Computed values

Calculations on Fe₂GeO₅ (Cmcm) with HSE06 hybrid DFT yield a theoretical least direct gap of 3.75 eV.

Calculations on KNaSmNbO₅ (P4/nmm) with r²SCAN shifted to the HSE06 gap (remark: 4f levels left out) yield an onset of direct absorption at 1 per μm of 5.71 eV, a theoretical onset above band gap of 0.75 eV, an onset of direct absorption at 10 per μm of 5.85 eV, a direct absorption at 589 nm of 0.00 per μm and an efficiency of an ideal solar cell 0.5 μm thick by direct absorption of 0.0 %.

With r2SCAN meta-GGA, we obtain for Co₃ZnGa₂ (100) (P4/mmm) (outermost layer 3 Co, subsurface ZnGa₂ and, on the other side, outermost layer ZnGa₂, subsurface 3 Co) a mean surface energy of 2.05 J/m² and a mean tensile surface stress averaged over directions of 2.1 N/m.

With r²SCAN0, we obtain for Pb₅S₂I₆ (C2/m) a theoretical band gap of 3.4 eV. When it is measured, the optical gap is 2.0 eV (single crystal, 298 K, approximate value, reflectance).

Calculations on La₂VZnN (P4/mmm) with r²SCAN with spin–orbit coupling yield an orbital moments (spins along c, V) of -0.042 μB and an orbital moments (spins along a, V) of -0.028 μB.

With r2SCAN meta-GGA, we obtain for EuMgCdP₂ (P3m1) a theoretical band gap of 0.0 eV.

With r2SCAN meta-GGA, we obtain for CuAgAl (P2₁/m) a width of hyperbolic range of 0.00 eV and a mean interband ε2 from 800 to 2500 nm of 26.

With RPA+ on r²SCAN's orbitals, we obtain for Sb migration by the interstitial mechanism in SiGe (ordered zinc-blende, charge +1) (remark: In r2SCAN a form with the displaced host atom further from the guest, or the host further rearranged, lies up to 0.2 eV below the lowest compact form; In r2SCAN the search met a form with two or more host atoms on other elements' sites, 1.3 eV under the path's top) a migration barrier (in all three dimensions) of 0.99 eV.

Calculations on Ir3Au2 (R-3m) with r2SCAN meta-GGA yield a formation energy of 0.3 eV per atom.

Calculations on Hg₂UF₆ (P3̄1m) with r²SCAN+rVV10 yield a states at the Fermi level of 0.28 per eV per atom.

With HSE06 with r²SCAN's spin-orbit shift, we obtain for the HfS₂/BiI₃ vdW heterojunction a theoretical lower sheet's gap of 2.16 eV and a theoretical upper sheet's gap of 2.01 eV.

With r²SCAN with spin–orbit coupling, we obtain for FeAuI₄ (I4̄) an orbital moments (spins along c, Fe) of 0.119 μB and an orbital moments (spins along a, Fe) of 0.122 μB.

With r²SCAN+U+rVV10, we obtain for CuFeO₃ (P1̄) a bulk modulus of 99 GPa.

With OFR2, we obtain for MgPt₂In (P4/mmm) a volume of 16 Å³ per atom.

Calculations on NbCo₃P₂ (P2₁/m) with r²SCAN+rVV10 yield a largest atomic moment of 1.29 μB, a magnetisation of 0.33 T, a size of the spin polarisation at Fermi level of 2 % and a lead of parallel spins over the best other order of 11 meV per magnetic atom.

With r2SCAN meta-GGA, we obtain for Ca₆Ag₅Sn (Immm) a colour CIELAB (L*) of 79, a colour CIELAB (a*) of 2, a colour CIELAB (b*) of 10 and a colour CIELAB (C*) of 10.

With HSE06 hybrid DFT, we obtain for RuSi (Immm) a theoretical band gap of 0.0 eV. In experiments on RuSi (P213), the band gap is 0.26 eV (electrical transport).

With HSE06 hybrid DFT, we obtain for Sr₂ZnNi₂(PO₄)₄ (P1) a theoretical least direct gap of 1.45 eV.

With r2SCAN meta-GGA, we obtain for Mg₂NiIr₃Sn₄ (P4̄m2) a quadrupole coupling size (Ni) of 2.77 MHz and a highest NQR line (Ni) of 1.38 MHz.

Calculations on NbNi₃Zn₂ (P4/mmm) with r2SCAN meta-GGA yield a reflectance (450 nm) of 50 %, a reflectance (550 nm) of 55 %, a reflectance (633 nm) of 63 % and a reflectance (650 nm) of 64 %.

Calculations on Pd₂AgSe (Cmcm) with r2SCAN meta-GGA yield a formation energy of -0.1 eV per atom.

Calculations on GaH₂Cl₃ (Cmcm) with r²SCAN+rVV10 shifted to the HSE06 gap yield an onset of direct absorption at 1 per μm of 4.93 eV, a theoretical onset above band gap of 0.31 eV, an onset of direct absorption at 10 per μm of 6.09 eV, a direct absorption at 589 nm of 0.00 per μm and an efficiency of an ideal solar cell 0.5 μm thick by direct absorption of 0.0 %.

Calculations on the Ni_Y defect in rocksalt YN (in the growth that favours it most) with r²SCAN with HSE06 band edges yield a formation energy with Fermi level in mid gap of 3.63 eV.

Calculations on the CuMo–a-Al₂O₃ interface with r²SCAN with HSE06 band edges (remark: a learned potential made the glass; doubtful) yield a hole barrier of 4.42 eV.

With r2SCAN meta-GGA, we obtain for Cu₂AsTeSe₂ (Cmc2₁) a states at the Fermi level of 0.55 per eV per atom.

Calculations on DyGa (Cmcm) with r2SCAN meta-GGA yield a vibrational free energy (50 K) of 21 meV/atom, a vibrational free energy (100 K) of 15 meV/atom, a vibrational free energy (200 K) of -11 meV/atom, a vibrational free energy (298 K) of -48 meV/atom, a vibrational free energy (600 K) of -208 meV/atom and a vibrational free energy (1000 K) of -479 meV/atom.

Calculations on K₃Ce₂PaSe₆ (C2/m) with r²SCAN+rVV10 yield a formation energy of -1.9 eV per atom.

Calculations on LaVN₃ (P1) with r2SCAN meta-GGA yield an energy above hull of 80 meV/atom, a cohesive energy of 5.82 eV/atom and a density of 5.33 g/cm³.

With r2SCAN meta-GGA, we obtain for NiRuIn₂ (P4/mmm) a plasma frequency of 4.55 eV, a rms Fermi velocity of 5.34 ×10⁵ m/s, a resistivity times mean free path of 14.7 ×10⁻¹⁶ Ω m², a lowest plasma frequency of 4.07 eV, a highest plasma frequency of 4.78 eV and a resistivity times mean free path along best axis of 13.5 ×10⁻¹⁶ Ω m².

With DFT (PBEsol), we obtain for Ga₄AlP₅ (I4̄) a transverse speed of sound in a polycrystal of 3.681 km/s and an elastic Debye temperature of 446.8 K.

With r2SCAN meta-GGA, we obtain for ZrCu₂P₂ (Cmcm) a states at the Fermi level of 0.26 per eV per atom.

Calculations on Sc8SiTe4Se3 (R-3m) with r2SCAN meta-GGA yield an electrons per atom (filled shells, Te 5p) of 4.7, a band centre from the Fermi level (filled shells, Te 5p) of -4.10 eV, an electrons per atom (filled shells, Se 4p) of 4.7 and a band centre from the Fermi level (filled shells, Se 4p) of -5.24 eV.